BLYP gives Ca3Cr2Si3O12 [Ia-3d] a shear modulus (isotropic average) of 83.8 GPa, a Young's modulus of a randomly oriented polycrystal of 209 GPa, an orientation-averaged Poisson's ratio of 0.246, an elastic tensor component C11 of 265 GPa, an elastic tensor component C12 of 72.9 GPa and an elastic tensor component C13 of 72.9 GPa. Experiment gives it a shear modulus of 92 GPa (uvarovite, garnet, single crystal, 298 K), a C11 of 304 GPa (uvarovite, garnet, single crystal, 298 K) and a C12 of 91 GPa (uvarovite, garnet, single crystal, 298 K).
BEEF-vdW gives dolomite CaMg(CO3)2 a shear modulus (isotropic average) of 44.2 GPa, a Young's modulus of a randomly oriented polycrystal of 113 GPa, an orientation-averaged Poisson's ratio of 0.277, an elastic tensor component C11 of 186 GPa, an elastic tensor component C12 of 59.2 GPa and an elastic tensor component C13 of 48.7 GPa. In the lab, CaMg(CO3)2 (R-3) shows a shear modulus of 45.7 GPa (dolomite, 298 K, Voigt-Reuss-Hill average), a Young's modulus of 116.6 GPa (dolomite), a Poisson's ratio of 0.3 (dolomite, isotropic polycrystalline average), a C11 of 205 GPa (ultrasonic), a C12 of 71 GPa (ultrasonic) and a C13 of 57.4 GPa (dolomite, 298 K).
rev-vdW-DF2 gives LaPdBi [F-43m] a shear modulus (isotropic average) of 33.2 GPa, a Young's modulus of a randomly oriented polycrystal of 86.9 GPa, an orientation-averaged Poisson's ratio of 0.307, an elastic tensor component C11 of 131 GPa, an elastic tensor component C12 of 46.9 GPa and an elastic tensor component C13 of 46.9 GPa. In the lab, it shows a Young's modulus of 83 GPa (half-Heusler, polycrystal, spark plasma sintered, PEM).
vdW-DF3-opt2 gives hcp Zn [P63/mmc] a shear modulus (isotropic average) of 37.6 GPa, a Young's modulus of a randomly oriented polycrystal of 94.7 GPa, an orientation-averaged Poisson's ratio of 0.259, an elastic tensor component C11 of 193 GPa and an elastic tensor component C12 of 54.7 GPa. Experiment gives it a shear modulus of 41.9 GPa (hcp, polycrystal, 293 K), a Young's modulus of 100 GPa (hexagonal, 293 K), a Poisson's ratio of 0.25 (polycrystal, 295 K), a C11 of 161 GPa (hcp, single crystal, 298 K) and a C12 of 34.2 GPa (single crystal, 298 K, adiabatic).
vdW-DF-cx predicts that cubic perovskite TlMnCl3 has a shear modulus (isotropic average) of 19.3 GPa, a Young's modulus of a randomly oriented polycrystal of 49.6 GPa, an orientation-averaged Poisson's ratio of 0.287, an elastic tensor component C11 of 67.5 GPa, an elastic tensor component C12 of 24.3 GPa and an elastic tensor component C13 of 24.3 GPa.
r²SCAN0 predicts that B2 TiCo has a shear modulus (isotropic average) of 115 GPa, a Young's modulus of a randomly oriented polycrystal of 276 GPa, an orientation-averaged Poisson's ratio of 0.198, an elastic tensor component C11 of 290 GPa, an elastic tensor component C12 of 83.3 GPa and an elastic tensor component C13 of 83.3 GPa. Experimentally, it has a shear modulus of 54 GPa, a Young's modulus of 143 GPa, a C11 of 203 GPa (rectangular parallelepiped resonance) and a C12 of 129 GPa (rectangular parallelepiped resonance).
DFT (PBE) predicts that C15 ZrCr2 has a shear modulus (isotropic average) of 55.6 GPa, a Young's modulus of a randomly oriented polycrystal of 151 GPa, an orientation-averaged Poisson's ratio of 0.360, an elastic tensor component C11 of 249 GPa, an elastic tensor component C12 of 146 GPa and an elastic tensor component C13 of 146 GPa.
rev-vdW-DF2 predicts that MgAl2O4 spinel [Fd-3m, No. 227] has a shear modulus (isotropic average) of 99.6 GPa, a Young's modulus of a randomly oriented polycrystal of 254 GPa, an orientation-averaged Poisson's ratio of 0.274, an elastic tensor component C11 of 264 GPa, an elastic tensor component C12 of 149 GPa and an elastic tensor component C13 of 149 GPa. As measured, it has a shear modulus of 107 GPa (cubic, polycrystal, 293 K), a Young's modulus of 238 GPa (spinel, ceramic, 298 K), a Poisson's ratio of 0.28 (300 K, isotropic, derived from measured elastic moduli), a C11 of 282.9 GPa (spinel, single crystal, MHz ultrasonics) and a C12 of 153.72 GPa (spinel, single crystal, 298 K).
r²SCANh gives CoBr2 [P-3m1, No. 164] a shear modulus (isotropic average) of 9.78 GPa, a Young's modulus of a randomly oriented polycrystal of 24.6 GPa, an orientation-averaged Poisson's ratio of 0.259, an elastic tensor component C11 of 68.3 GPa, an elastic tensor component C12 of 23.2 GPa and an elastic tensor component C13 of 3.8 GPa.
revTPSS predicts that NaNO2 [Imm2, No. 44] has a shear modulus (isotropic average) of 11.4 GPa, a Young's modulus of a randomly oriented polycrystal of 29.4 GPa, an orientation-averaged Poisson's ratio of 0.283, an elastic tensor component C11 of 27.2 GPa, an elastic tensor component C12 of 14.6 GPa and an elastic tensor component C13 of 9.9 GPa.
DFT (r2SCAN) gives NaCrSi2O6 [C2/c] a shear modulus (isotropic average) of 80.3 GPa, a Young's modulus of a randomly oriented polycrystal of 201 GPa, an orientation-averaged Poisson's ratio of 0.249, an elastic tensor component C11 of 232 GPa, an elastic tensor component C12 of 93.6 GPa and an elastic tensor component C13 of 60.2 GPa.
PBE0 predicts that CoP3 [Im-3, No. 204] has a shear modulus (isotropic average) of 136 GPa, a Young's modulus of a randomly oriented polycrystal of 318 GPa, an orientation-averaged Poisson's ratio of 0.170, an elastic tensor component C11 of 354 GPa, an elastic tensor component C12 of 63.8 GPa and an elastic tensor component C13 of 63.8 GPa.
BLYP predicts that BiCuOSe [P4/nmm, No. 129] has a shear modulus (isotropic average) of 12.2 GPa, a Young's modulus of a randomly oriented polycrystal of 34.3 GPa, an orientation-averaged Poisson's ratio of 0.404, an elastic tensor component C11 of 113 GPa, an elastic tensor component C12 of 40.2 GPa and an elastic tensor component C13 of 39.3 GPa. When BiCuOSe (P4/nmm) is measured, the Young's modulus is 76.5 GPa (tetragonal, ZrSiCuAs type) and the Poisson's ratio is 0.25 (298 K).
vdW-DF2 predicts that wolframite InTaO4 has a shear modulus (isotropic average) of 64.9 GPa, a Young's modulus of a randomly oriented polycrystal of 171 GPa, an orientation-averaged Poisson's ratio of 0.316, an elastic tensor component C11 of 222 GPa, an elastic tensor component C12 of 123 GPa and an elastic tensor component C13 of 124 GPa.
optB86b-vdW predicts that NaBrO3 [P213] has a shear modulus (isotropic average) of 19.0 GPa, a Young's modulus of a randomly oriented polycrystal of 47.5 GPa, an orientation-averaged Poisson's ratio of 0.251, an elastic tensor component C11 of 62.2 GPa, an elastic tensor component C12 of 16.5 GPa and an elastic tensor component C13 of 16.5 GPa. Experiment gives it a shear modulus of 16.69 GPa (cubic, single crystal, 300 K, Hill average of single-crystal constants, adiabatic, ultrasonic pulse), a Poisson's ratio of 0.265 (cubic, single crystal, 298 K, Hill average of single-crystal constants, adiabatic, ultrasonic pulse), a C11 of 54.78 GPa (single crystal) and a C12 of 17 GPa (single crystal, 298 K, ultrasonic).
rev-vdW-DF2 predicts that D03 Fe3Ga has a shear modulus (isotropic average) of 59.1 GPa, a Young's modulus of a randomly oriented polycrystal of 160 GPa, an orientation-averaged Poisson's ratio of 0.356, an elastic tensor component C11 of 204 GPa, an elastic tensor component C12 of 177 GPa and an elastic tensor component C13 of 177 GPa.
LAK predicts that PbFCl-type SrClF has a shear modulus (isotropic average) of 28.9 GPa, a Young's modulus of a randomly oriented polycrystal of 74.7 GPa, an orientation-averaged Poisson's ratio of 0.293, an elastic tensor component C11 of 101 GPa, an elastic tensor component C12 of 32.3 GPa and an elastic tensor component C13 of 47.5 GPa. When it is measured, the C11 is 93.8 GPa (ultrasonic and Brillouin scattering) and the C12 is 29.6 GPa (ultrasonic and Brillouin scattering).
SCAN gives CsCl-type TmCd [Pm-3m] a shear modulus (isotropic average) of 32.9 GPa, a Young's modulus of a randomly oriented polycrystal of 85.3 GPa, an orientation-averaged Poisson's ratio of 0.295, an elastic tensor component C11 of 91.4 GPa, an elastic tensor component C12 of 58.4 GPa and an elastic tensor component C13 of 58.4 GPa.
r²SCAN+D3 gives rock salt AgCl a shear modulus (isotropic average) of 8.60 GPa, a Young's modulus of a randomly oriented polycrystal of 24.5 GPa, an orientation-averaged Poisson's ratio of 0.425, an elastic tensor component C11 of 78.6 GPa, an elastic tensor component C12 of 41.9 GPa and an elastic tensor component C13 of 41.9 GPa. As measured, it has a shear modulus of 7.1 GPa, a Young's modulus of 20 GPa, a Poisson's ratio of 0.4 (face centered cubic), a C11 of 60.1 GPa (single crystal, 293 K, ultrasonic) and a C12 of 36.4 GPa (rock-salt, single crystal, 300 K).